Simulation summary

anatase TiO<sub>2</sub> (I4<sub>1</sub>/amd), under uniaxial strain of +0.8% in the [001] direction; r2SCAN meta-GGA (remark: without LO-TO splitting); highest optical phonon frequency at Γ 634 1/cm [lab value: unstrained TiO2 (anatase, I41/amd): highest zone-centre phonon 639 cm⁻¹ (powder, Raman)]
KEuPSe<sub>4</sub> (P2<sub>1</sub>/m); PBE0; volume per atom 31.0 Å3/atom [lab value: volume 29.30 Å³/atom (173 K, diffraction)]
W5Ge (P4/nmm); r2SCAN meta-GGA; net spin moment 0.00 μB/atom
Sc<sub>2</sub>SbTe (R-3m); r2SCAN meta-GGA; crystallographic density D<sub>x</sub> 5.51 g/cm^3; energy relative to the most stable decomposition products 34 meV per atom; E<sub>coh</sub> 4.45 eV/atom; Fermi-level density of states 0.53 per eV per atom
ordered Ga<sub>0.5</sub>Al<sub>0.5</sub>Se<sub>0.5</sub>S<sub>0.5</sub>, two-dimensional (2D) nanosheet, two monolayers stacked with a 180° twist, selenium above sulfur; DFT-LDA; bilayer binding energy 0.075 J/m²
SnSi<sub>5</sub> (P3m1); DFT-LDA; second-order elastic constant C<sub>44</sub> 49.05 GPa; Voigt-Reuss-Hill Poisson ratio ν<sub>VRH</sub> 0.239; empirically estimated Vickers hardness 7.932 GPa; v<sub>L</sub> (polycrystal) 6.786 km s⁻¹; polycrystalline transverse sound velocity 3.972 km s⁻¹; Debye temperature from elastic constants 471.3 K
TiPtS2Se2 (P-3m1); r2SCAN+D3(BJ); ΔH<sub>f</sub> -0.94 eV/atom
NbIr<sub>5</sub>Al<sub>4</sub> (P4/mmm); r2SCAN meta-GGA; minimum Ir–Al interatomic distance 2.56 Å; minimum Nb–Ir interatomic distance 2.83 Å
Zr<sub>2</sub>Ta<sub>2</sub>Rh (I4/mmm); r2SCAN meta-GGA; shear modulus 56.8 GPa; Young modulus 152 GPa; Poisson's ratio 0.34; crystallographic density D<sub>x</sub> 11.5 g/cm^3; hydrostatic bulk modulus 162 GPa; universal elastic anisotropy index 0.01
Ca<sub>2</sub>Lu<sub>2</sub>Si<sub>2</sub>O<sub>9</sub> (P2<sub>1</sub>/c), site: Lu; an estimate of Ce³⁺'s light (PBEsol ΔSCF and a learned potential's force constants); estimated spectral width of each of the two luminescence bands of trivalent cerium at 300 K 155 meV
LaAuTe<sub>2</sub> (Pbcm), T = 300 K; r2SCAN+rVV10; κ<sub>L</sub> ∥ a (within one 100 nm grain) 0.55 W/m-K; κ<sub>L</sub> along b in a single 100 nm grain 1.1 W/m-K; lattice thermal conductivity κ<sub>L</sub> of an individual 100 nm crystallite along the c axis 1.2 W/m-K
Ac<sub>2</sub>(CN<sub>2</sub>)Se<sub>2</sub> (C2/m); r2SCAN meta-GGA; calculated band gap 3.17 eV
Mo<sub>2</sub>Co<sub>3</sub>Ni<sub>3</sub> (P-6m2); PET-OMat-S (machine-learned potential); bulk modulus B 239 GPa
K<sub>3</sub>PaNb<sub>2</sub>O<sub>9</sub> (P-3m1); r2SCAN meta-GGA; calculated smallest direct gap including spin–orbit coupling (SOC) 2.76 eV
Ba<sub>4</sub>Sb<sub>2</sub>O(001) (I4/mmm)/calcium peroxide (001) (I4/mmm) junction; r2SCAN+rVV10; work of separation (WoS) 1.30 J/m²; minimum interfacial distance 2.07 Å; interface dipole barrier 0.38 eV
vanadium diselenide/monolayer α-In<sub>2</sub>Se<sub>3</sub> (octahedral indium down) junction; r2SCAN+rVV10; work of separation without relaxation 0.259 J/m²; sheet-to-surface distance 3.418 Å; WF of the contact 5.227 eV; VL shift on addition of the two-dimensional layer -1.167 eV